Crystal	Space group	System	experiment	Functional	Remark	Calculated band gap [eV]
Al₉PdSr	P6₃/mmc	-	-	r²SCAN	-	0.00
ordered Ta₀.₃Nb₀.₇	C2/m	biaxially strained by +1% in the (010) plane	-	HSE06	-	0.00
TiPr₂O₅	Pnma	-	-	HSE06	4f levels left out	5.16
ZrIrBi	F-43m	-	-	HSE06	-	0.92
Ni₆MgAs₂P₂	Amm2	-	-	LAK	-	0.00
SnI₂ (tin diiodide)	C2/m	-	optical gap = 2.57 eV (the direct exciton band, at 13 K, by polarised reflectivity, on a single crystal)	r²SCAN+rVV10	-	1.82
Sn₂SrSe₃	P-3m1	-	-	HSE03	-	0.64
Al₂RuTi	F-43m	-	-	HSE06	-	0.90
OsScCa₂O₆	P2₁/c	(010) slab, d_slab = 11.2 Å	-	HISS	not the ground state	2.94
ZnPtRh₂	C2/m	-	-	HSE06	-	0.00
ReNb	Cmmm	-	ReNb (phase not stated): band gap = 0 eV (a metal, no gap)	MS2	-	0.00
Li₂SiOS₂	Cmc2₁	-	-	HSE06+D3	-	5.01
GaIn₃PSb₃	R3m	(11-20) slab, d_slab = 11.1 Å	-	HISS	-	1.36
ZnAu₂Mn	P4/mmm	-	-	r²SCAN	-	0.00
Fe₂GeO₅	I4₁/amd	-	-	r²SCAN	-	0.84
CuLaO₃	Pbcm	-	-	r²SCAN	-	1.20
ZnCdSeTe	Cc	-	-	HSE06	-	1.81
PdMnYP₂	I-4m2	fixed YMnNiP₂ cell	-	GGA-PBEsol	-	0.00
FrEuW2O8	C2/c	-	-	r²SCAN+U	-	0.28
hcp elemental silver	-	-	Ag (phase not stated): band gap = 0 eV (a metal, no gap)	r²SCAN+SOC	-	0.00
SnAg₂Cl₆	R-3	biaxially strained by -3% in the (0001) plane	-	HSE06+D3(BJ)	-	3.25
rock-salt strontium selenide	-	-	band gap = 3.81 eV (NaCl structure, 2 K, indirect, X-Gamma)	HSE06	-	3.10
PtCo₂Fe₅	R3m	biaxially strained by +3% in the (0001) plane	-	HSE06	-	0.00
Si (silicon)	Pbam	-	Si (cubic, Fd-3m): band gap = 1.12 eV (298 K)	TPSSh	-	1.50
AlLiSiS₄	I222	-	-	HSE06	-	4.70
GaAu₂BaGe	P4/nmm	-	-	r²SCAN	-	0.00
KAsF₄	C2	-	-	HSE06	-	6.31
Zr3TiO8	Ia-3	-	-	HSE06	-	4.47
YRhAuCu	Pmmm	-	-	GGA-PBEsol	-	0.00
Tl2AgScF6	Fm-3m	-	-	HSE06	-	4.16
V₂Se₃	C2/m	[010] axis strained uniaxially by +0.8%	-	rVV10	-	0.00
AlGaP2O8	Cm	-	-	HSE06	-	5.68